Calculations on orthorhombic Sc$_{2}$PtP (space group Amm2) with r²SCAN yield a wavelength (dip in reflectance) of 740 nm and a reflectance (dip in reflectance) of 40 %.
With r²SCAN, we obtain for rhombohedral Li$_{8}$PuO$_{6}$ (space group R-3) (for T = 300 K) a lattice thermal conductivity of 3.5 W/(m K), an isotopically pure lattice thermal conductivity of 3.5 W/(m K), a lattice thermal conductivity in 100 nm grains of 2.7 W/(m K), a lattice thermal diffusivity of 1.1 mm²/s, an isochoric heat capacity of 3.24 MJ/(m³ K) and a heat capacity weighted anharmonic linewidth percent of frequency of 6.4.
With MACE-MPA-0 (machine-learned potential), we obtain for cubic V$_{2}$CrFe (space group Fm-3m) a bulk modulus of 239 GPa.
With PBEsol, we obtain for tetragonal Y$_{2}$PdAg (space group P4/mmm) a bulk modulus of 86 GPa.
With r²SCAN, we obtain for orthorhombic FeCo$_{2}$Sn$_{2}$ (space group Pmma) a largest atomic moment of 2.94 μB, a magnetisation of 0.69 T, a size of the spin polarisation at Fermi level of 41 % and a lead of parallel spins over the best other order of 27 meV per magnetic atom.
Calculations on monoclinic TiNb$_{6}$Rh$_{2}$ (space group C2/m) with r²SCAN yield a computed band gap of 0.0 eV.
With r²SCAN, we obtain for monoclinic NbPd$_{6}$Pt$_{2}$ (space group C2/m) a bulk modulus of 211 GPa.
With r²SCAN+U, we obtain for NaNiIrF6 (space group P-31c) an effective density of valence states at 300 K of 6.8e+21 per cm³, a distance to the next valence band of its spin of 0.00 eV and a distance to the valence top of the other spin of 0.01 eV.
With r²SCAN with HSE06's shift, we obtain for melt-quenched amorphous Ta$_{0.56}$W$_{0.25}$Ge$_{0.19}$O$_{x}$ (remark: a learned potential made the glass) a computed Tauc gap of 4.367 eV and a refractive index at 633 nm of 1.975.
Calculations on the (100) surface of CsPO2H2 (space group Pnma) (12.7 Å film) with rSCAN yield a surface ionization energy of 5.9 eV.
With r²SCAN+rVV10, we obtain for cubic sodium tetraselenoantimonate a volume of 26 Å³/atom. In experiments on it, the volume is 26.38 Å³/atom (diffraction).
With HSE06, we obtain for hexagonal FeIn$_{2}$AlO$_{6}$ (space group P-6m2) a volume of 11 Å³/atom.
With r²SCAN, we obtain for tetragonal Pd$_{5}$SnSb (space group P4/mmm) a field gradient Vzz (Sn) of -2.08 ×10²¹ V/m², a field gradient's asymmetry (Sn) of 0.00, a field gradient Vzz (Sb) of -3.56 ×10²¹ V/m², a field gradient's asymmetry (Sb) of 0.00, a quadrupole coupling size (Sb) of 46.8 MHz and a highest NQR line (Sb) of 14.0 MHz.
Calculations on orthorhombic TaNb$_{6}$Sb (space group Amm2) with r²SCAN yield a plasma frequency of 3.65 eV, a rms Fermi velocity of 3.50 ×10⁵ m/s, a resistivity times mean free path of 14.4 ×10⁻¹⁶ Ω m², a lowest plasma frequency of 2.90 eV, a highest plasma frequency of 4.49 eV and a resistivity times mean free path along best axis of 9.58 ×10⁻¹⁶ Ω m².
Calculations on I-42d ZnGeAs2(101) on I-42d ZnGeP2(101), fit 2 with r²SCAN+rVV10 (remark: not checked against measurements) yield a valence offset (film less substrate) of 0.42 eV and a conduction offset (film less substrate) of -0.38 eV.
Calculations on orthorhombic Rb$_{2}$NaI$_{3}$ (space group Immm) with r²SCAN shifted to the HSE06 gap with spin–orbit coupling yield an onset of direct absorption at 1 per μm of 4.41 eV, a computed onset above band gap of 0.06 eV, an onset of direct absorption at 10 per μm of 5.57 eV, a direct absorption at 589 nm of 0.00 per μm and an efficiency of an ideal solar cell 0.5 μm thick by direct absorption of 0.0 %.
Calculations on monoclinic Sr$_{2}$ZnSbN (space group P2$_{1}$/m) with r²SCAN+rVV10 and r²SCAN yield an electron Frohlich coupling of 1.14, an electron polaron binding of 38 meV, an electron polaron mass of 0.92 m_e, a hole Frohlich coupling of 0.800, a hole polaron binding of 26 meV and a hole polaron mass of 0.28 m_e.
Calculations on monoclinic Mn(SeO$_{4}$)$_{2}$ (space group C2/m) with r²SCAN+rVV10 shifted to the HSE06 gap yield a refractive index at 589 nm (along b) of 1.84, a refractive index at 589 nm (nearly perpendicular to the ab plane) of 2.22 and a refractive index at 589 nm (at 8° from a) of 2.25.
Calculations on monoclinic YMnCl$_{6}$ (space group C2) with r²SCAN+U+rVV10 yield an energy above hull of 41 meV/atom and a density of 2.84 g/cm³.
Calculations on tetragonal ordered Mg$_{0.5}$Hg$_{0.25}$Zn$_{0.25}$S (space group I-42m) with r²SCAN yield a largest shear thickness coupling k2 of 3.7 %, a largest clamped film e31f of 0.34 C/m² and a largest harvesting figure of 1.4 GPa.
With LDA, we obtain for orthorhombic MgGeAsP (space group I2$_{1}$2$_{1}$2$_{1}$) a volume of 23 Å³/atom.
With TASK, we obtain for orthorhombic Al$_{5}$Sb$_{3}$Te$_{3}$ (space group Pmm2) a computed excess of the least direct gap over the band gap in TASK of 0.00 eV.
With r²SCAN, we obtain for tetragonal Ta$_{2}$RhPt (space group P4/mmm) a unscreened plasma energy of free electrons of 6.91 eV, a least unscreened plasma energy over polarisations of 6.85 eV, a lowest plasmon of 14.15 eV, a sunlight absorbed by an opaque piece of 37 %, a daylight through a 10 nm film of 14 % and a width of hyperbolic range of 0.00 eV.
With PET-OMat-S (machine-learned potential), we obtain for cubic WCo$_{4}$Pt (space group F-43m) an energy of formation of 0.0 eV/atom.
Calculations on BaAl2Si2O8 (space group P21/c) with r²SCAN yield a bulk over shear modulus of 1.90, a longitudinal sound speed of 6.12 km/s, a transverse sound speed of 3.40 km/s, a mean sound speed of 3.79 km/s, a Debye temperature of 464 K and a minimum lattice thermal conductivity of 1.2 W/(m K).
With HSE06, we obtain for rhombohedral cadmium zirconate (space group R-3) a computed least direct gap of 4.96 eV, a computed band gap with spin-orbit coupling of 4.75 eV, a density of 6.30 g/cm³ and an energy above competing phases of 15 meV/atom.
Calculations on tetragonal Fe$_{4}$Al$_{3}$B$_{2}$ (space group P4/mmm) with r²SCAN yield a log moment slope with log volume of 4.71 and a hydrostatic bulk modulus of 188 GPa.
Calculations on a neutral missing aluminum atom (V$_{\mathrm{Al}}$) (site 7 of 7) in monoclinic ordered In$_{0.125}$Al$_{0.875}$P$_{0.625}$As$_{0.375}$ (space group Cm) (supercell size: 32 atoms) with LDA yield a net spin moment of the cell of 0.998 μB.
With linear response in PBEsol, we obtain for Sc4Ir8GaAl2Sn (space group P4/mmm) an electron-phonon coupling λ of 0.24.
Calculations on La2ScPd3Al4 (space group P-4m2) with r²SCAN yield a quadrupole coupling size (Sc) of 4.27 MHz and a highest NQR line (Sc) of 0.916 MHz.
Calculations on orthorhombic Eu$_{2}$BiFeO$_{7}$ (space group Imma) with r²SCAN+U yield a computed band gap of 0.0 eV.
Calculations on InAl3BiAs3 (space group Pm) with r²SCAN yield a hole mass (harmonic mean over directions) of 0.175 m_e.